{"formula": "AgCuIn2", "sg": "P-6m2", "xc": "r²SCAN", "volume per atom [Å^3/atom]": 19.2}
{"formula": "Sr2CuZn6Al", "sg": "R-3m", "xc": "r²SCAN", "volume per atom [Å^3/atom]": 20.5}
{"formula": "FeMo2Te4", "sg": "P1", "xc": "r²SCAN+rVV10", "volume per atom [Å^3/atom]": 24.9}
{"formula": "TlEu2Br6", "sg": "P-31m", "xc": "r²SCAN+rVV10", "volume per atom [Å^3/atom]": 37.3}
{"formula": "RuO4", "sg": "C2/c", "case": "-3% biaxial strain in the (100) plane", "xc": "PET-OMAD-S+D3(BJ) (machine-learned potential)", "volume per atom [Å^3/atom]": 14.3}
{"formula": "Fe3Si", "sg": "Pm-3m", "xc": "r²SCAN", "volume per atom [Å^3/atom]": 11.6, "lab value": "Fe3Si (Fm-3m): volume = 11.34 Å³/atom (diffraction)"}
{"formula": "orpiment (As2S3)", "xc": "PBEsol", "volume per atom [Å^3/atom]": 22.1, "lab value": "volume = 23.38 Å³/atom (diffraction)"}
{"formula": "K2CdCl3F", "sg": "Immm", "xc": "r²SCAN+rVV10", "volume per atom [Å^3/atom]": 25.4}
{"formula": "Co5Ni", "sg": "P4/mmm", "xc": "MEAM (force field)", "volume per atom [Å^3/atom]": 11.0}
{"formula": "Zn6STe5", "sg": "P3m1", "case": "(10-10) plane strained biaxially by -1.5%", "xc": "HSE06", "volume per atom [Å^3/atom]": 26.9}
{"formula": "Ru4NiPd3P4", "sg": "P-43m", "xc": "SevenNet-0 (machine-learned potential)", "volume per atom [Å^3/atom]": 14.4}
{"formula": "(NH4)3Pb3BiTe4F4", "sg": "P3m1", "xc": "optB86b-vdW", "volume per atom [Å^3/atom]": 17.4}